| compound | space group | case | method | remark | result | observed |
|---|---|---|---|---|---|---|
| Rb3K3OSe2 | Fmm2, orthorhombic | - | DFT (PBEsol) | - | directionally averaged hole effective mass (harmonic mean) 0.705 m_e | - |
| TlCl(110)/Bi2Al4O9(001) heterojunction | - | - | r²SCAN+rVV10 with HSE06 band edges | - | band offset VBM(film) − VBM(substrate) 0.729 eV; band offset CBM(film) − CBM(substrate) -0.865 eV | - |
| amorphous ZrSiO4 | - | holes trapped by the film itself | HSE06 hybrid DFT | this method failed its lab check; a learned potential made the glass | standard deviation of the (+2/+1) charge transition level above the VBM across sites 0.33 eV; standard deviation of the (+1/0) charge transition level above the VBM across sites 0.10 eV; standard deviation of the (+2/0) charge transition level above the VBM across sites 0.19 eV | - |
| MgCdRh8Zn4Si2 | I4/mmm, tetragonal | - | DFT-LDA | - | DOS within ~0.4 eV of EF 0.354 states/eV per atom | - |
| Na6CrS4 | P63mc, hexagonal | magnetic ordering: ferromagnetic | DFT (PBEsol) | - | atomic volume 21.5 Å3/atom | - |
| Ba6As3O2 | I4/mmm, tetragonal | - | r²SCAN+rVV10 | - | volume-normalised absorption cross-section of a small spherical particle in water over 400–700 nm 6.4 μm²/μm³; volume-normalised absorption cross-section of a small spherical particle in water over 700–1350 nm 4.6 μm²/μm³ | - |
| CsAg2YCl6 | R-3, rhombohedral | - | TM | doubtful | directionally averaged hole effective mass (harmonic mean) 3.237 m_e | - |
| KNbO3 | Pm-3m, cubic | +1% uniaxial deformation along [001] | HISS | - | computed smallest valence-to-conduction band gap at the same k-point 4.274 eV; 50th-percentile optical transition energy 7.490 eV | - |
| KBa2UO5 | Immm, orthorhombic | - | r²SCAN+U | - | K 3p orbital occupancy per atom 6.0; band center ε_3p − E_VBM of occupied K states -14.40 eV; Ba 5p orbital occupancy per atom 5.9; band center ε_5p − E_VBM of occupied Ba states -12.01 eV; U 6d orbital occupancy per atom 1.6; band center ε_6d − E_VBM of occupied U states -3.71 eV | - |
| BaPd(PO4)2 | C2/m | interstitial H | HSE06 hybrid DFT | further charges may be stable | (+/0) level relative to the valence band maximum 1.68 eV; (+/0) level's depth below the conduction band minimum 0.92 eV | - |
| CdGaF6 | R-3, rhombohedral | - | r²SCAN+SOC | - | atomic volume 13.1 Å3/atom | - |
| B1 AgF | - | - | HSE06 hybrid DFT | - | computed band gap 1.30 eV | band gap 2.8 eV (4.8 K) |
| FeNi3Al4 | P4/mmm, tetragonal | - | r2SCAN meta-GGA | - | imaginary dielectric function ε2 (interband only) at 3 eV 11; imaginary dielectric function ε2 (interband only) at 5 eV 9.0 | - |
| BaMgPt2Al | I-4m2 | - | DFT (PBEsol) | - | electrical resistivity at 300 K 15.6 μΩ·cm | - |
| CuAlCr4S8 | F-43m | - | r2SCAN meta-GGA | - | ⟨q_Bader⟩(Cu) 0.59 e; ⟨q_Bader⟩(Al) 2.34 e; ⟨q_Bader⟩(Cr) 1.41 e; ⟨q_Bader⟩(S) -1.07 e | - |
| wurtzite-stannite Ag2HgSnS4 | - | - | r²SCAN+SOC | The undoped crystal's own electrons and holes change the coefficient by 10 μV/K or more up to 10¹⁹ per cm³ at 600 K and up to 10¹⁹ at 900 K, and the second set's often at heavier doping and lower temperature too. Those values, of which some even have their sign reversed, hang on the gap, and on giving electrons and holes the same relaxation time. r2SCAN usually makes a gap too narrow. HSE06 gives these bands a gap of 1.04 eV | intrinsic carrier conc. (T = 300 K) 3.1e+15 per cm³; intrinsic carrier conc. (T = 600 K) 4.1e+17 per cm³; intrinsic carrier conc. (T = 900 K) 2.9e+18 per cm³ | - |
| Nb4SiC2As | P-6m2, hexagonal | - | r2SCAN meta-GGA | - | volume-normalised absorption cross-section of a small spherical particle in water over 400–700 nm 12 μm²/μm³; volume-normalised absorption cross-section of a small spherical particle in water over 700–1350 nm 4.0 μm²/μm³ | - |
| BiP5 | Cm, monoclinic | - | r²SCAN+D3(BJ) | - | atomic volume 21.6 Å3/atom | - |
| WRu2Ni | P4/mmm, tetragonal | +2% uniaxial deformation along [001] | DFT (PBEsol) | - | atomic volume 13.2 Å3/atom | - |
| Ca2NF | R-3m, rhombohedral | - | r2SCAN meta-GGA | - | Vzz(Ca) 2.69 ×10²¹ V/m²; EFG asymmetry (Ca) 0.00; magnitude of CQ(Ca) 2.65 MHz; Ca NQR frequency ν_NQR (highest line) 0.568 MHz; Vzz(N) 1.50 ×10²¹ V/m²; EFG asymmetry (N) 0.00 | - |
| YAu2Si | Pnma, orthorhombic | - | r2SCAN meta-GGA | metallic, and in good metals electrons carry most of the heat | B/G ratio 2.34; compressional wave velocity 4.14 km s⁻¹; vt 2.16 km s⁻¹; average sound velocity 2.42 km s⁻¹; Debye temperature θD 269 K; κph,min 0.66 W/(m K) | - |
| NaSrZnBi | F-43m | on the lattice of NaSrHgBi | DFT-LDA | - | softest optical mode frequency at q = 0 (negative if unstable) 51.12 cm^-1 | - |
| La2MnZnN | P4/mmm, tetragonal | - | r2SCAN meta-GGA | - | computed band gap 0.00 eV | - |
| CsV(PO4)2 | C2/m, monoclinic | - | r2SCAN meta-GGA | - | splitting of the top two valence bands 0.17 eV | - |